MoPt2W (space group Pmmm) by LAK => average volume per atom 16 Å³/atom
AgCl6ITl2 (space group C2/m) by r2SCAN+rVV10 => average volume per atom 31 Å³/atom
CdMgSe2 (space group P-3m1) by HSE06 => average volume per atom 22 Å³/atom
N3NbV (space group Cmcm) by r2SCAN => average volume per atom 9 Å³/atom
GaIn3O12Sc4 (space group P-1) by PBEsol => average volume per atom 11 Å³/atom
Ba3CaO9Ta2 (space group P-3m1) by r2SCAN => average volume per atom 15 Å³/atom
HfNaNbO6Pb (space group F-43m) by SevenNet-l3i5+D3(BJ) (machine-learned potential) => average volume per atom 13 Å³/atom
CoIrO8Sc2 (space group Cmmm) by r2SCAN+U => average volume per atom 11 Å³/atom
Ca2PdPt8Sr (space group R-3m) by r2SCAN => average volume per atom 19 Å³/atom
zeta′-Au5Sn, biaxially strained by +1.5% in the (0001) plane by PBEsol => average volume per atom 18 Å³/atom [measured: unstrained Au5Sn (R32): volume = 17.88 Å³/atom (diffraction)]
LaLuO3 (space group P3m1), +1.5% [11-20] uniaxial strain by PET-OMAD-S (machine-learned potential) (remark: doubtful: it relaxed to a cell whose proportions differ from the given one's by over 8%) => average volume per atom 14 Å³/atom
CrNiO2 (space group P2_1/m) by r2SCAN+U => average volume per atom 11 Å³/atom
Tl2Te (space group C2/c) by revPBE+D3 => average volume per atom 33 Å³/atom [measured: volume = 32.68 Å³/atom (293 K, diffraction)]
Pt3Pd4Sn (space group C2/m) by PBEsol => average volume per atom 15 Å³/atom
IrNaTe2 (space group P6_3/mmc) by HSE06 => average volume per atom 26 Å³/atom
TiSnSSe3 (space group Cm) by rev-vdW-DF2 => average volume per atom 23 Å³/atom
CGeN2O4Pr2 (space group P-1) by r2SCAN => average volume per atom 14 Å³/atom
YScAs (space group P4/nmm) by r2SCAN => average volume per atom 22 Å³/atom
Se (space group P-1), under 1 GPa by rev-vdW-DF2 => average volume per atom 28 Å³/atom [measured: Se (P21/c) at ambient pressure: volume = 29.81 Å³/atom (299 K, diffraction)]
Al4As4InSb (space group R3m) by r2SCAN => average volume per atom 25 Å³/atom
K3Ta2AsS11 (space group Cc) by r2SCAN => average volume per atom 25 Å³/atom [measured: volume = 24.22 Å³/atom (100 K, diffraction)]
As4Au2Ba (space group Fddd) by r2SCAN+rVV10 => average volume per atom 25 Å³/atom
AgNi5 (space group P4/mmm) by EAM (force field) => average volume per atom 12 Å³/atom
Cs5P2I (space group I4/mcm) by r2SCAN+rVV10 => average volume per atom 44 Å³/atom